First-principles data

* Re$_3$S$_4$Cl in P2$_1$/c, monoclinic: r2SCAN Re 5d orbital occupancy per atom 5.5, Re 5d-band center vs. VBM (occupied states) -3.06 eV, S 3p orbital occupancy per atom 4.4, S 3p-band center vs. VBM (occupied states) -3.02 eV, Cl 3p orbital occupancy per atom 5.4, Cl 3p-band center vs. VBM (occupied states) -3.43 eV
* C$_{16}$H$_{18}$Cs$_2$N$_4$O$_{12}$V$_2$ in P$\bar{1}$, triclinic: r2SCAN+rVV10 vibrational Helmholtz free energy at 50 K 182 meV/atom, vibrational Helmholtz free energy at 100 K 180 meV/atom, vibrational Helmholtz free energy at 200 K 173 meV/atom, vibrational Helmholtz free energy at 298 K 162 meV/atom, vibrational Helmholtz free energy at 600 K 104 meV/atom, vibrational Helmholtz free energy at 1000 K -13 meV/atom
* AgInTe$_2$ in P3m1, trigonal, (11$\bar{2}$0) face, film 4.6 angstroms in thickness: PBEsol E$_{surf}$ 0.21 J m-2
* C$_{12}$H$_{12}$CdCl$_2$N$_2$O$_2$ in P$\bar{1}$, triclinic: r2SCAN+rVV10 energy above the convex hull 215 meV/atom, crystal binding energy relative to isolated atoms 4.78 eV per atom, density 2.24 g/cm3
* Mn$_3$CuAl$_4$ in Pmmm, orthorhombic, (001) face: r2SCAN E$_{surf}$ 1.68 J m-2
* CsPaPt$_2$Sb$_2$ in P$\bar{3}$m1, trigonal: r2SCAN+rVV10 magnitude of C$_Q$(Sb) 150 MHz, maximum antimony nuclear quadrupole resonance (NQR) frequency 45.1 MHz
* Pt$_2$AgAu$_5$ in I4/mmm, tetragonal: PET-OMAD-S (machine-learned potential) lowest zone-center optical phonon frequency (negative if imaginary) 67.02 cm⁻¹
* Na2TlInF6 in R3, +4.5% shear strain between [0001] and [11-20]: r2SCAN mean nearest-neighbour (NN) spacing 2.171 Å, shortest center-to-vertex distance in the In coordination polyhedron 2.077 Å, maximum distance from In to its first-shell neighbors 2.112 Å
* Cs2Sb2OF10 in P2/c: r2SCAN calculated minimum vertical gap between the valence and conduction bands 5.12 eV, calculated electronic band gap E$_g$ with SOC included 5.10 eV
* Ta$_2$Al$_3$In in Fmmm, orthorhombic: optB88-vdW lowest zone-center optical phonon frequency (negative if imaginary) 31.81 cm⁻¹
* YP$_5$O$_{14}$ in C2/c, monoclinic, Cl dopant on an O site, 8f lattice site located at 0.08, 0.07, 0.09: r2SCAN with HSE06 band edges ZPL position for electron capture by a center of charge 0 3.87 eV, d$_{FC}$ (electron capture, initial charge state 0) 2.83 eV, mean phonon energy ħω for electron capture at q = 0 56 meV, lower bound on the Huang–Rhys factor S for electron capture in charge state 0 50.7, classical electron capture barrier for charge state 0 0.10 eV
* KEu$_2$TaO$_6$ in C2/m, monoclinic: r2SCAN opposite-spin valence band edge below the VBM 0.88 eV, opposite-spin conduction band edge above the CBM 3.60 eV
* Ca$_2$IrGe$_2$ in C2/m, monoclinic: r2SCAN enthalpy of formation -0.76 eV per atom
* SrP2 in P21/c, Ge on P's site, site 4e at 0.43 0.6 0.28: r2SCAN with HSE06 band edges unpaired-spin count for q = +1 0.00, unpaired-spin count for q = 0 1, unpaired-spin count for q = -1 0.00
* SrPd2SbAs in I4/mmm: r2SCAN Pd 4d orbital occupancy per atom 9.4, band center ε_4d − E$_F$ of occupied Pd states -3.11 eV, Sb 5s orbital occupancy per atom 1.6, band center ε_5s − E$_F$ of occupied Sb states -9.71 eV, Sb 5p orbital occupancy per atom 3.8, band center ε_5p − E$_F$ of occupied Sb states -3.09 eV
* Bi2NiHfO6 in P21/c: r2SCAN+U energy above the convex hull 67 meV/atom, density 9.74 g/cm3, ΔH$_f$ (incl. SOC) -1.938 eV per atom
* orthorhombic MgSiN2 in Pna21, at 2 GPa: r2SCAN calculated lowest direct bandgap 5.329 eV [measured: MgSiN2 (Pna21): smallest direct gap = 6.35 eV (film, optical transmittance)]
* Ca2Pd2Pt6P in Amm2: r2SCAN electric field gradient (EFG) V$_{zz}$ at calcium nuclei 1.50 ×10²¹ V/m², Ca-site field-gradient asymmetry parameter 0.33, magnitude of C$_Q$(Ca) 1.48 MHz, maximum calcium nuclear quadrupole resonance (NQR) frequency 0.313 MHz, electric field gradient (EFG) V$_{zz}$ at phosphorus nuclei -3.00 ×10²¹ V/m², P-site field-gradient asymmetry parameter 0.90
* K$_2$SrGeCl$_6$ in R3, rhombohedral: PBEsol average electron effective mass 0.92 m₀
* Mg$_2$MnRh$_3$ in Cmmm, orthorhombic: r2SCAN Mn 3d PDOS at E$_F$ (states/eV/Mn atom) 0.41, Rh 4d PDOS at E$_F$ (states/eV/Rh atom) 0.57
* Ca$_3$SiO in Imma, orthorhombic, interstitial Ca diffusion, ion charge: 2, path: the easiest: HSE06 on a learned potential's paths migration energy barrier 0.25 eV
* Mg(NO3)2·2H2O in P21/c: r2SCAN+rVV10 electron effective mass along the a axis 2.8 m₀, m$_e$* (⊥ ab) 4.9 m₀, m$_e$*[010] 10 m₀
* brownmillerite-type Ca$_2$MnGaO$_5$ in Pnma, orthorhombic, absolute temperature 300 K: r2SCAN+U frequency at 50% cumulative lattice thermal conductivity 74 cm⁻¹, frequency at 90% cumulative lattice thermal conductivity 290 cm⁻¹
* C18H28FeN14O2Se2 in P-1: r2SCAN+rVV10 Bader volume averaged over Fe sites 7.9 Å3, Bader volume averaged over C sites 8.8 Å3, Bader volume averaged over O sites 21.5 Å3, Bader volume averaged over N sites 12.5 Å3, Bader volume averaged over H sites 5.7 Å3, Bader volume averaged over Se sites 36.7 Å3
* KTl$_2$Ni$_2$F$_7$ in I4/mmm, tetragonal: r2SCAN+U conduction-band density-of-states effective mass 2.7 m₀, N$_C$ (300 K) 1.1e+20 cm^-3, energy separation to the next conduction band of the same spin 0.00 eV, m$_h$ 2.0 m₀, density-of-states mass m$_d$* for holes 5.9 m₀, effective valence band density of states (300 K) 3.6e+20 cm^-3
* NaPdAuO$_4$ in Imma, orthorhombic: r2SCAN d$_{NN}$(Pd–O) 2.00 Å, d$_{NN}$(Au–O) 2.04 Å, d$_{NN}$(Na–O) 2.20 Å
* Si, substitutional Au neighboring a Li interstitial: HSE06 (remark: another spin is within 0.1 eV) net spin moment at charge +1 3 μB, net spin moment at charge 0 2 μB
* amorphous arsenic-antimony-selenium-sulfur (17 at.% As, 50 at.% Sb, 24 at.% Se and 9 at.% S): r2SCAN+rVV10 (remark: a learned potential made the glass) harmonic specific heat at 500 K 0.258 J g⁻¹ K⁻¹, harmonic specific heat at 600 K 0.259 J g⁻¹ K⁻¹
* TiGeSi in C2/c: r2SCAN enthalpy of formation -0.44 eV per atom
* chalcopyrite ZnSnP$_2$, Al dopant on a Zn site, in the growth regime where the defect forms most readily: r2SCAN with HSE06 band edges formation energy ΔE$_f$ with the Fermi level at the center of the bandgap 0.21 eV
* Y$_4$C$_2$TeSe in P$\bar{6}$m2, hexagonal: r2SCAN Bader volume averaged over Y sites 14.9 Å3, Bader volume averaged over C sites 22.2 Å3, Bader volume averaged over Te sites 35.9 Å3, Bader volume averaged over Se sites 30.8 Å3
* Ba$_5$Ir$_2$O$_9$ in P321, trigonal: r2SCAN Fröhlich α (electrons) 9.47, hole Fröhlich coupling constant 5.55, average energy of the polar longitudinal-optic modes 38 meV